Calculations on a 2D form of HfSn3Se8 [P-3m1, No. 164] (number of layers: 1) with SevenNet-l3i5+D3(BJ) (machine-learned potential) yield an energy of cleavage of 0.4 J/m2.
Calculations on Ti2AgAl [P3m1, No. 156] with PBEsol (remark: without LO-TO splitting) yield a maximum zone-center phonon frequency (no LO-TO splitting) of 322 1/cm.
With HSE06+D3(BJ), we obtain for Au2S [Pn-3m, No. 224] (under 4 GPa) a calculated band gap of 2.7 eV.
Calculations on parkerite (Ni3Bi2S2) with r2SCAN yield a heat of formation of -0.3 eV per atom.
With r2SCAN, we obtain for P solute in (001)-oriented Si (+3% strain) in contact with As at Δμ = 0 eV a potential for clearing of -0.896 eV, a surface stress (mean) of 2.00 N/m, a margin to a phase boundary of 0.83 eV and a seg. energy of -0.301 eV.
Calculations on a neutral H_i center in ordered Hf0.25Ti0.75O2 [Pm, No. 6] (24-atom host supercell) with PBE yield a calculated max. energy gap near E_F of 3.409 eV and a calculated HOMO-LUMO energy gap ΔE_HL of 0.000 eV.
Calculations on a 2D form of Hf2ZrSe4Te2 [C2/m, No. 12] (number of layers: 2) with PBE+D3(BJ) yield an energy of cleavage of 0.5 J/m2.
With r2SCAN, we obtain for MnP-type WP [Pnma, No. 62] a heat of formation of -0.4 eV per atom.
Calculations on hcp Ag (relaxed from hcp) with PBEsol yield a crystallographic density D_x of 10.73 g/cm^3, a mean distance to the closest neighbouring atom of 2.868 Å, an a-axis length of 2.870 Å, a lattice parameter c of 4.681 Å and a minimum nearest-neighbour distance for Ag of 2.868 Å. Experimentally, Ag (P63/mmc) has a = 2.93, c = 4.79 Å (diffraction). Experimentally, Ag (phase not stated) has a density of 10.5 g/cm³ (293 K, cubic).
Calculations on rock-salt TiN with r2SCAN yield a cell volume per atom of 9 Å3/atom. Experimentally, it has a volume of 9.51 Å³/atom (diffraction).
With r2SCAN, we obtain for CaPdSn [Pnma] a current spin polarisation (positive for majority spin) of 0.0 %, a min. plasma freq. over all directions of 3.24 eV, a maximum directional plasma frequency ω_p,max of 4.15 eV, a resistivity–MFP product of 21.0 10⁻¹⁶ Ω m², a ρ × λ (best axis) of 17.6 10⁻¹⁶ Ω m² and a product of bulk resistivity and mean free path along the least favourable axis of 30.9 10⁻¹⁶ Ω m².
With r2SCAN+rVV10, we obtain for Al2SnSiSe6 [P1, No. 1] a heat of formation of -0.7 eV per atom.
Calculations on Na3YI6 [R-3, No. 148] with PBE yield a bulk modulus of 9 GPa.
With r2SCAN+rVV10, we obtain for Sc2Rh3Pb [P4/mmm, No. 123] a crystallographic density D_x of 9.86 g/cm^3, a ΔE vs. competing phases of 89 meV per atom, an atomization energy per atom of 5.54 eV per atom and an electronic density of states at the Fermi level N(E_F) of 0.48 per eV per atom.
Calculations on NiMnF6 [R-3, No. 148] with PBE yield a heat of formation of -2.1 eV per atom.
Calculations on a 2D form of AgBiOCl2 [Cmcm, No. 63] (number of layers: 2) with LDA yield an energy of cleavage of 1.1 J/m2.